## ZnSbS3 (space group C2/m)
r2SCAN+D3(BJ) results
mean electron effective mass: 0.61 m_e

## beta-Ga2O3, uniaxial strain ∥ [010]: +2%, transverse dimensions constant
PBE0 results
calculated band gap: 4.70 eV
lab value: unstrained Ga2O3 (C2/m): band gap 4.8 eV (approximate)

## HfTiFeCo (space group F-43m)
r²SCAN results
absorption of a small sphere in water (400 to 700 nm): 11 μm²/μm³
absorption of a small sphere in water (700 to 1350 nm): 5.4 μm²/μm³

## BaZnPF (space group P4/nmm), p-type conduction
HSE06 + spin-orbit coupling results
Seebeck coefficient at 900 K (doping 1e+18 per cm³): 687 μV/K
Seebeck coefficient at 900 K (doping 1e+19 per cm³): 498 μV/K
Seebeck coefficient at 900 K (doping 1e+20 per cm³): 300 μV/K
Seebeck coefficient at 900 K (doping 1e+21 per cm³): 104 μV/K

## KCeI4 (space group C2/m)
r2SCAN+rVV10 results
band centre from the valence band top (filled shells, I 5p): -2.19 eV

## Y4Zr3O12 (space group P-1), V(O), Wyckoff 2i, at 0.17 0.43 0.57 in direct coordinates
r2SCAN with HSE06 band edges results
remark: further charges may be stable
unpaired electrons (charge +2): 0.00
unpaired electrons (charge +1): 1
unpaired electrons (charge 0): 0.00
unpaired electrons (charge -1): 1
unpaired electrons (charge -2): 0.00

## Ba3CaLa2Cu6O13 (space group Cm)
r2SCAN+U results
energy above hull: 30 meV/atom
density: 6.10 g/cm³

## LuNa2GaS4 (space group I-4), on the lattice of LuAg2GaS4
DD-RSH-CAM results
calculated band gap: 5.24 eV

## cubic BAs (space group F-43m)
HSE06+D3 results
volume: 13.2 Å³/atom
lab value: volume 13.63 Å³/atom (diffraction)

## Mn5FeCo4 (space group P4/mmm)
r²SCAN results
mean interband ε2 from 800 to 2500 nm: 43

## ScWO4 (space group Cmmm)
r2SCAN+U results
bulk over shear modulus: 2.14
longitudinal sound speed: 7.14 km/s
transverse sound speed: 3.83 km/s
mean sound speed: 4.28 km/s
Debye temperature: 561 K
minimum lattice thermal conductivity: 1.6 W/(m K)

## InAl7As7P (space group Cm)
PBEsol results
calculated band gap: 1.23 eV